First-principles data

formula; space group; system; functional; remark; result; measured
Nb3Au(100) (Pm-3n) contact to Sr2Sn(100) (Pnma); -; -; r2SCAN+rVV10 with HSE06 band edges; this method failed a lab check: a barrier's change between two metals on one substrate; "φBn -0.0509 eV; φBp 0.579 eV"; -
Tl2AgBiF6; C2/m; -; r2SCAN meta-GGA; -; me* 1.10 m₀; -
Al6 Au12 La1; R-3m, #166; -; r2SCAN meta-GGA; -; calculated E_gap 0.00 eV; -
O5 Sn2 Ta1 Tl2; Pc, #7; -; r2SCAN meta-GGA; -; net spin moment 0.00 μB per atom; -
B1 Sc4 Se3; Cmmm, #65; -; r2SCAN meta-GGA; -; avg. Im ε_inter for λ from 800 to 2500 nm 7.1; -
K2MoO4; C2/m; electrons; r2SCAN+SOC; -; "highest power factor normalised by the relaxation time at room temperature 7.0 ×10¹⁰ W/(m K² s); highest power factor normalised by the relaxation time at 600 K 9.7 ×10¹⁰ W/(m K² s); highest power factor normalised by the relaxation time at 900 K 9.9 ×10¹⁰ W/(m K² s)"; -
In2 Se5 Sn2; C2/m, #12; -; r2SCAN+rVV10; -; "modulus of elasticity in shear 14.7 GPa; elastic modulus 37.6 GPa; Poisson coefficient 0.28; ρ 5.52 g cm⁻³; bulk modulus (K) 23.5 GPa; AU 1.2"; -
Ag1 Au1 Se1; P21, #4; -; r2SCAN+rVV10; -; "modulus of elasticity in shear 15.2 GPa; elastic modulus 40.3 GPa; Poisson coefficient 0.32; ρ 9.39 g cm⁻³; bulk modulus (K) 32.5 GPa; AU 2.8"; -
As2 Ba1 Cu1 O7; P21/c, #14; -; r2SCAN+U; -; "ΔE_hull 0.0 meV atom⁻¹; ρ 4.80 g cm⁻³"; -
O3 Se1 Sr1; P1, #1; -; r2SCAN meta-GGA; -; "nearest-neighbour Se–O distance 1.67 Å; nearest-neighbour Sr–O distance 2.42 Å"; -
NbMoSi4; P4/mmm; -; SCAN+rVV10; -; average DOS within approximately ±0.2 eV of the Fermi level 0.230 states/eV per atom; -
(010)-oriented Al3 As2 In1 P2 surface; Cm, #8; 8.0 Å thin film; DFT-LDA; -; E_vac − E_VBM 5.58 eV; -
As5 La3 Sc1; P63/mcm, #193; -; r2SCAN meta-GGA; -; "average net Bader charge per La atom 1.61 e; average net Bader charge per Sc atom 1.57 e; average net Bader charge per As atom -1.28 e"; -
KMoF6; Immm; -; r2SCAN+U; -; "conduction-band effective mass along a 16 m₀; me*[010] 18 m₀; electron effective mass along c 46 m₀"; -
RbAu(110) (Pm-3m)/InN(11-20) (P63mc) interface; -; -; r2SCAN+rVV10; -; "ideal work of separation (W_sep) 0.73 J m-2; shortest nearest-neighbour distance across the interface 2.44 Å; interface dipole potential step ΔV -1.83 eV"; -
Ag2 Br6 Cd1 Na2; C2/m, #12; -; r2SCAN+rVV10; -; average volume per atom 26.1 Å^3/atom; -
Pt4 Si1; Cmmm, #65; -; r2SCAN meta-GGA; -; formation energy from the elements -0.47 eV per atom; -
Ag1 As1 Cu2 Se4; P-42m, #111; -; MACE-MPA-0 (machine-learned potential); -; "Voigt–Reuss–Hill shear modulus 6.28 GPa; aggregate Young's modulus Y (VRH) 13.41 GPa; elastic stiffness coefficient c11 9.69 GPa; elastic stiffness coefficient c12 2.64 GPa; elastic stiffness coefficient c13 1.27 GPa; elastic stiffness coefficient c33 17.73 GPa"; -
As3 Ba2 Cu6; P-62m, #189; -; r2SCAN meta-GGA; -; "per-atom electron population of the occupied Ba(5p) states 6.0; EF-referenced center of mass of the occupied Ba 5p partial DOS -13.95 eV; per-atom electron population of the occupied Cu(3d) states 9.8; EF-referenced center of mass of the occupied Cu 3d partial DOS -2.98 eV; per-atom electron population of the occupied As(4s) states 1.8; EF-referenced center of mass of the occupied As 4s partial DOS -11.09 eV"; -
Pd13Te3(100) (Fd-3m)/PbSe(100) (Fm-3m) interface; -; -; r2SCAN+rVV10; -; shortest nearest-neighbour distance across the interface 2.53 Å; -
S6 Ta2 W1; C2/m, #12; -; HSE06 hybrid DFT; -; calculated band gap with SOC 0.00 eV; -
B2 Co1 Pd1; P21/c, #14; superlattice, 2/2 stacking; DFT (PBEsol); -; elastic-constant Debye temperature TD 508.9 K; -
Au3 Pt3 Te8; R-3m, #166; -; r2SCAN+rVV10; -; "nearest-neighbour Pt–Te distance 2.70 Å; nearest-neighbour Au–Te distance 2.71 Å"; -
Mn1 Sc6 Sn2; P-62m, #189; -; r2SCAN meta-GGA; -; "main component Vzz of the EFG tensor at Mn 4.61 ×10²¹ V/m²; EFG asymmetry (Mn) 0.00; Mn quadrupolar coupling constant CQ (absolute value) 36.8 MHz; highest zero-field quadrupole resonance frequency of the Mn nuclei 11.0 MHz; main component Vzz of the EFG tensor at Sn 8.63 ×10²¹ V/m²; EFG asymmetry (Sn) 0.00"; -
Mo3Cu on an amorphous ZrO2 substrate; -; -; r2SCAN with HSE06 band edges; "a learned potential made the glass; doubtful"; φBp 3.892 eV; -
YCrFeCoC; Pmmm; -4.5% biaxial strain in the (001) plane, other dimensions held; r2SCAN meta-GGA; -; net spin moment 0.72 μB per atom; -
Mn1 N1 Sr1; Cmcm, #63; -; r2SCAN meta-GGA; -; net spin moment 0.00 μB per atom; -
LiCd2AlSe4; I-4; -; PET-MAD-S 1.6 (machine-learned potential); -; frequency of the lowest Γ-point optical mode (negative values denote imaginary frequencies) 54.49 cm-1; -
beta-Si3N4; -; (Hf_Si–Mg_Si) defect complex; HSE06 hybrid DFT; "the host may rearrange around Hf_Si–Mg_Si(+1); shallow levels aren't counted"; most positive stable net charge 1 e; -
Ba2 H6 Mn1 O6; P21/c, #14; -; r2SCAN+U; -; average volume per atom 11.0 Å^3/atom; volume 11.10 Å³/atom (298 K, diffraction)
Ba1 C1 I1 N1 O1; Pnma, #62; -; r2SCAN meta-GGA; -; compression modulus 30 GPa; -
C23H16; P-1, #2; -; r2SCAN+rVV10 shifted to the HSE06 gap; -; "refractive index (589 nm, nearly ⊥ bc plane) 1.70; refractive index at 589 nm at 17° to the c axis 2.08; n(589 nm) at 35° from the b axis 2.23"; -